Q: What does PBEsol give for TaW2 (space group I4/mmm)?
A: The D(E) averaged from about 0.2 eV below to about 0.2 eV above EF is 0.385 states/eV per atom, the average Fermi velocity is 8.180 10⁵ m/s, the Hill-averaged shear modulus GH is 129.5 GPa, the Young's modulus E in the Hill approximation is 337.4 GPa, the stiffness matrix element C11 is 482.2 GPa and the stiffness matrix element C12 is 189.7 GPa.

Q: What does PBE give for a sheet of FeCl2 (space group R-3m) (3 layers)?
A: The D(E) averaged from about 0.2 eV below to about 0.2 eV above EF is 0.745 states/eV per atom, the spin polarization near the Fermi level is -100 % and the max. atomic spin moment ms is 3.434 μB.

As measured, TiC (Fm-3m) has a shear modulus of 182 GPa (cubic, polycrystal, 293 K), a Young's modulus of 451 GPa (fcc), a C11 of 500 GPa (NaCl structure) and a C12 of 113 GPa.
Task: estimate the PBEsol result for rock-salt TiC (space group Fm-3m).
Answer: D(E) averaged from about 0.2 eV below to about 0.2 eV above EF 0.151 states/eV per atom, average Fermi velocity 5.560 10⁵ m/s, Hill-averaged shear modulus GH 190.9 GPa, Young's modulus E in the Hill approximation 462.3 GPa, stiffness matrix element C11 557.2 GPa and stiffness matrix element C12 121.3 GPa

Task: estimate the r²SCAN result for ZrTaSi2 (space group R-3m).
Answer: D(E) averaged from about 0.2 eV below to about 0.2 eV above EF 0.540 states/eV per atom, average Fermi velocity 4.546 10⁵ m/s, Hill-averaged shear modulus GH 63.68 GPa, Young's modulus E in the Hill approximation 165.7 GPa, stiffness matrix element C11 223.5 GPa and stiffness matrix element C12 78.48 GPa

Task: estimate the r²SCAN result for HfZrNb2N4 (space group Cmmm).
Answer: D(E) averaged from about 0.2 eV below to about 0.2 eV above EF 0.430 states/eV per atom

Q: What does PBEsol give for CaAuAs (space group F-43m)?
A: The D(E) averaged from about 0.2 eV below to about 0.2 eV above EF is 0.058 states/eV per atom, the Hill-averaged shear modulus GH is 19.34 GPa, the Young's modulus E in the Hill approximation is 53.11 GPa, the stiffness matrix element C11 is 96.96 GPa, the stiffness matrix element C12 is 56.33 GPa and the stiffness matrix element C44 is 18.71 GPa.

Task: estimate the LAK result for CoNiSi4 (space group R-3m).
Answer: D(E) averaged from about 0.2 eV below to about 0.2 eV above EF 0.168 states/eV per atom

Task: estimate the rSCAN result for Ga2S3 (space group R-3c) (lattice fixed to that of In2S3) (remark: doubtful).
Answer: D(E) averaged from about 0.2 eV below to about 0.2 eV above EF 0.017 states/eV per atom

Task: estimate the revPBE result for beta-LiAl.
Answer: D(E) averaged from about 0.2 eV below to about 0.2 eV above EF 0.172 states/eV per atom and average Fermi velocity 5.467 10⁵ m/s

Task: estimate the AM05 result for LaNi2P2 (space group I4/mmm).
Answer: D(E) averaged from about 0.2 eV below to about 0.2 eV above EF 0.360 states/eV per atom

Task: estimate the LDA (VWN) result for rhombohedral Sb (space group R-3m) (remark: doubtful).
Answer: D(E) averaged from about 0.2 eV below to about 0.2 eV above EF 0.077 states/eV per atom

Q: What does PBEsol give for L21 TiRu2Al (lattice fixed to that of WRu2Al)?
A: The D(E) averaged from about 0.2 eV below to about 0.2 eV above EF is 0.898 states/eV per atom, the average Fermi velocity is 3.326 10⁵ m/s, the orientationally averaged unscreened plasma frequency is 4.785 eV and the orientationally averaged ρλ figure of merit is 8.293 10⁻¹⁶ Ω m².

Q: What does PBEsol give for CsCl-type AgLa (space group Pm-3m) (+2% biaxial strain in the (001) plane)?
A: The D(E) averaged from about 0.2 eV below to about 0.2 eV above EF is 1.043 states/eV per atom, the average Fermi velocity is 4.785 10⁵ m/s, the energy relative to the unstrained structure is 0.273 meV per atom and the average in-plane stress (σxx + σyy)/2 (tensile > 0) is 0.456 GPa.

Task: estimate the LDA result for tetragonal ZrAl3(100) (4.0 Å slab).
Answer: D(E) averaged from about 0.2 eV below to about 0.2 eV above EF 0.655 states/eV per atom

Q: What does PBE give for WMoB (space group P3m1)?
A: The D(E) averaged from about 0.2 eV below to about 0.2 eV above EF is 0.401 states/eV per atom and the average Fermi velocity is 5.779 10⁵ m/s.

Q: What does PBEsol give for LaRh3B2 (space group P6/mmm)?
A: The D(E) averaged from about 0.2 eV below to about 0.2 eV above EF is 0.510 states/eV per atom, the orientationally averaged unscreened plasma frequency is 5.209 eV, the in-plane Drude plasma frequency is 3.392 eV, the free-carrier plasma energy in the c direction is 7.641 eV, the orientationally averaged ρλ figure of merit is 10.40 10⁻¹⁶ Ω m² and the product of resistivity and electron mean free path in the ab plane is 21.71 10⁻¹⁶ Ω m².